[DFT (r2SCAN)] HgAlIO6 in #163: formation energy = -1.16 eV per atom
[revTPSS] CaSnTe2 in #123, -4.5% (001) biaxial strain, out-of-plane dimension fixed: energy relative to the unstrained cell = 56.21 meV/atom, mean in-plane stress, positive in tension = -7.044 GPa
[DFT (r2SCAN)] NbPtCu4 in F-43m: states at Fermi level with spin-orbit coupling = 0.64 per eV per atom, cohesive energy with spin-orbit coupling = 4.70 eV/atom
[DFT (r2SCAN)] (001) AgAl3As2Se2 surface in #115, half a plane of Ag termination above Se: tensile surface stress averaged over directions = -0.6 N/m
[DFT (r2SCAN)] Ag7PS6 in #198: bulk over shear modulus = 3.52, longitudinal sound speed = 3.44 km/s, transverse sound speed = 1.56 km/s, mean sound speed = 1.76 km/s, Debye temperature = 192 K, minimum lattice thermal conductivity = 0.49 W/(m K)
[r²SCAN+rVV10] TaTeSe in #11: plasma frequency = 3.62 eV, rms Fermi velocity = 4.96 ×10⁵ m/s, resistivity times mean free path = 19.4 ×10⁻¹⁶ Ω m², lowest plasma frequency = 2.00 eV, highest plasma frequency = 4.38 eV, resistivity times mean free path along best axis = 14.3 ×10⁻¹⁶ Ω m²
[DFT (r2SCAN)] RuRhAl2 in P4/mmm: field gradient Vzz (Al) = 0.80 ×10²¹ V/m², field gradient's asymmetry (Al) = 0.91, quadrupole coupling size (Al) = 2.84 MHz, highest NQR line (Al) = 0.762 MHz
[r²SCAN with HSE06 band edges] Al2GeSe in #122, Ge_{Al} defect: unpaired electrons (charge +1) = 0.00, unpaired electrons (charge 0) = 1, unpaired electrons (charge -1) = 0.00
[DFT (r2SCAN)] KCd2P3O10 in #11: volume = 13.1 Å³ per atom
[DFT (r2SCAN)] Y3ZrPd12 in #123: absorption of a small sphere in water (400 to 700 nm) = 8.0 μm²/μm³, absorption of a small sphere in water (700 to 1350 nm) = 3.7 μm²/μm³
[DFT (r2SCAN)] Li3Ce3MnSe8 in R-3m: plasma frequency = 0.60 eV, rms Fermi velocity = 0.49 ×10⁵ m/s, resistivity times mean free path = 101 ×10⁻¹⁶ Ω m², lowest plasma frequency = 0.54 eV, highest plasma frequency = 0.71 eV, resistivity times mean free path along best axis = 79.8 ×10⁻¹⁶ Ω m²
[SevenNet-0+D3(BJ) (machine-learned potential)] C12H30I4N2 in C2/m: volume = 11.1 Å³ per atom; vs measured: volume = 11.72 Å³/atom (295 K, diffraction)
[DFT (r2SCAN)] K2CaI4 in #139: hole mass (harmonic mean over directions) = 1.413 m_e
[r²SCAN+rVV10] KYP2O7 in P21/c: density = 3.00 g/cm³, energy above competing phases = 26 meV/atom, cohesive energy = 5.87 eV/atom
[DFT (r2SCAN)] Y4Ni3Pd in #6: electrons per atom (filled shells, Y 4d) = 2.1, band centre from the Fermi level (filled shells, Y 4d) = -2.03 eV, electrons per atom (filled shells, Ni 3d) = 8.9, band centre from the Fermi level (filled shells, Ni 3d) = -1.75 eV, electrons per atom (filled shells, Pd 4d) = 9.3, band centre from the Fermi level (filled shells, Pd 4d) = -3.70 eV
[HSE06 with spin–orbit coupling] GaP0.6875Sb0.3125/Al0.8125Ga0.1875As on GaP0.6875Sb0.3125(001): electron barrier from the first layer into the second = -0.138 eV, hole barrier from the first layer into the second = 0.631 eV, calculated first layer's gap = 1.466 eV, calculated second layer's gap = 1.959 eV
[r²SCAN+rVV10] Cu3VS4(110)/gadolinium oxide (110): shortest distance across = 1.83 Å
[DFT (r2SCAN)] AgScSe2 in #19, T/K = 300: lattice thermal conductivity (a) = 0.91 W/(m K), lattice thermal conductivity (b) = 0.64 W/(m K), lattice thermal conductivity (c) = 0.84 W/(m K)
[DFT (r2SCAN)] BaInGe in #194: reflectance (450 nm) = 44 %, reflectance (550 nm) = 43 %, reflectance (633 nm) = 40 %, reflectance (650 nm) = 39 %
[BEEF-vdW] Al2TaC3 in #164: density of states within about 0.2 eV of the Fermi level = 0.307 states/eV per atom
[r²SCAN with spin–orbit coupling] thallium tetrafluoroaluminate (TlAlF4) in #140, free carriers (electrons): highest power factor over relaxation time (300 K) = 13 ×10¹⁰ W/(m K² s), highest power factor over relaxation time (600 K) = 40 ×10¹⁰ W/(m K² s), highest power factor over relaxation time (900 K) = 67 ×10¹⁰ W/(m K² s)
[DFT (r2SCAN)] Pt7Cu in #225: formation energy = -0.09 eV per atom
[r²SCAN's bands and phonons, by Fröhlich's formula] Sm2MgSiO6 in #14: Fröhlich coupling α of the more strongly coupled carrier, with r2SCAN's phonons = 4.6
[DFT (r2SCAN)] La3(BO3)S3 in #2: strongest infrared line = 1274 cm-1, strongest infrared line's intensity = 1880 km/mol, total infrared intensity = 7992 km/mol, highest polar longitudinal frequency = 1312 cm-1